## W4Mo [R-3m]
PET-OMAD-S (machine-learned potential) results
V/N: 15.6 Å3/atom

## monoclinic Sn3S5Se [Cm, monoclinic], free-standing 2D crystal, number of layers: 1
PET-OMat-S+D3(BJ) (machine-learned potential) results
cleavage energy Ecl: 0.31 J m⁻²

## rock-salt SnAs, uniaxial strain ∥ [001]: +2%, transverse dimensions constant
DFT (PBEsol) results
nearest-neighbor distance averaged over all atoms: 2.856 angstrom
smallest first-neighbour distance of tin: 2.856 angstrom
maximum distance from Sn to its first-shell neighbors: 2.913 angstrom

## Cs2LaBiS4 [R-3m]
r2SCAN+rVV10 results
theoretical Eg: 1.50 eV

## Nb7Au [Im-3m]
DFT (PBEsol) results
highest phonon frequency at q = 0 for the cell used in the calculation: 239.1 1/cm
mixing enthalpy (reference states: Nb and Au, both in space group Im-3m): -63.94 meV atom⁻¹
VRH Poisson's ratio: 0.333
polycrystalline P-wave velocity: 5.358 km/s
aggregate shear-wave velocity VS: 2.683 km/s
Debye temperature from elastic constants: 346.7 K

## orthorhombic ZrTi2Ge (zirconium titanium germanide) [Cmcm, orthorhombic]
r2SCAN meta-GGA results
maximum on-site magnetic moment: 0.62 Bohr magnetons
magnetization: 0.00 T
absolute spin polarisation at the Fermi level: 0.0 %
energy advantage of parallel spin alignment over the best alternative arrangement: -13 meV per magnetic atom

## hexagonal Pt3B (platinum boride) [P63/mcm, hexagonal]
r2SCAN meta-GGA results
net spin moment: 0.00 μB/atom

## trigonal TaNbSi (tantalum niobium silicide) [P3m1, trigonal]
DFT (PBEsol) results
minimum optical phonon frequency ω_min at the Γ point (imaginary modes negative): 138.5 1/cm
ab-plane electron-phonon resistivity at room temperature: 19.99 micro-ohm cm
ρph(300 K) along c: 29.91 micro-ohm cm
electron-phonon mass enhancement parameter λ: 0.572
electronic mean free path at room temperature: 6.176 nm

## monoclinic ordered Hf0.75Zr0.25S0.25Se1.75 [Cm, monoclinic], free-standing 2D crystal, number of layers: 1
PBE+D3(BJ) results
cleavage energy Ecl: 0.43 J m⁻²

## SiGe [P-6m2]
r2SCAN meta-GGA results
lattice parameter a: 3.907 angstrom
unit cell dimension c: 6.451 angstrom
calculated density: 3.923 g cm⁻³
nearest-neighbor distance averaged over all atoms: 2.381 angstrom

## calcite-type InBO3
PBE0 results
theoretical Eg: 5.46 eV
experiment: band gap = 5.4 eV (powder)

## orthorhombic BaAgO2Br [Fmmm, orthorhombic]
r2SCAN+rVV10 results
V/N: 20.7 Å3/atom

## trigonal BaCd2Sb2 (barium cadmium antimonide) [P-3m1, trigonal], fixed SrCd2Sb2 cell
DFT (PBEsol) results
nearest-neighbor distance averaged over all atoms: 2.949 angstrom
average Ba-site bond length (6 nearest neighbors): 3.372 angstrom

## tetragonal TiSi2 (titanium silicide) [I4/mmm, tetragonal]
DFT (PBEsol) results
remark: without LO-TO splitting
highest optical phonon frequency at Γ: 327 1/cm

## trigonal GaAlBAs3 [P3m1, trigonal]
PET-OMat-S (machine-learned potential) results
c44: 41.10 GPa
VRH Poisson's ratio: 0.248
HV (empirical estimate): 6.882 GPa
polycrystalline P-wave velocity: 5.494 km/s
aggregate shear-wave velocity VS: 3.179 km/s
Debye temperature from elastic constants: 384.5 K

## NbCo2Ga [P4/mmm]
DFT (PBE) results
mean density of states in a window of roughly ±0.2 eV centred on EF: 0.763 states/eV per atom
average Fermi velocity: 3.676 10⁵ m/s